First-principles data

We ran HSEsol on tetragonal Lu₂Pt₅Si₂ (P4/mmm, tetragonal) and found that its theoretical electronic band gap is 0.0 eV.
In experiments on ThOTe (P4/nmm), the optical gap is 1.45 eV (at an unstated temperature, by optical absorption, on a single crystal). When tetragonal ThOTe (P4/nmm, tetragonal) is calculated with BLYP (remark: it relaxed far from the starting structure), the theoretical electronic band gap is 1.1 eV.
When CuInSnTe4 (I-4) is calculated with evGW0@r2SCAN, the theoretical electronic band gap is 1.0 eV.
When trigonal HfV₃Ga₂N₂ (P3m1, trigonal) is calculated with DFT-LDA, the theoretical electronic band gap is 0.0 eV.
When orthorhombic MgAlSiP₃ (C222₁, orthorhombic) is calculated with r2SCAN meta-GGA, the theoretical electronic band gap is 1.7 eV.
When orthorhombic YPdZn₂ (Cmcm, orthorhombic) is calculated with r2SCAN meta-GGA, the theoretical electronic band gap is 0.0 eV.
We ran DFT (PBEsol) on hexagonal TiNbCAs(11-20) (P-6m2, hexagonal) (thickness t = 6.5 Å) and found that its theoretical electronic band gap is 0.0 eV.
We ran r2SCAN meta-GGA on monoclinic ordered Sc₂Se₁.₅S₀.₅Te (C2, monoclinic) and found that its theoretical electronic band gap is 1.0 eV.
When rhombohedral LaPt₂In (R-3m, rhombohedral) is calculated with r2SCAN meta-GGA, the theoretical electronic band gap is 0.0 eV.
When wolframite InTaO₄ (P2/c, monoclinic) is calculated with HSEsol, the theoretical electronic band gap is 5.1 eV.
We ran HSE06 hybrid DFT on triclinic C₂₁H₁₄BrNO (P-1, triclinic) and found that its theoretical electronic band gap is 2.3 eV.
We ran optB88-vdW on monoclinic NbWMoS₆ (Cm, monoclinic) (lattice parameters set to NbWMoSe₆ values) and found that its theoretical electronic band gap is 0.0 eV.
When cubic NaLi₃TiS₄ (P-43m, cubic) is calculated with HSE06 hybrid DFT, the theoretical electronic band gap is 3.7 eV.
We ran DD-r2SCANH with spin-orbit coupling on tetragonal Cu₂MgSiTe₄ (I-42m, tetragonal) and found that its theoretical electronic band gap is 1.4 eV.
We ran HSEsol+SOC on ScAs3Se4Te2 (Cm) and found that its theoretical electronic band gap is 0.8 eV.
When monoclinic Ca₂PtGe₂ (C2/m, monoclinic) is calculated with r2SCAN meta-GGA, the theoretical electronic band gap is 0.0 eV.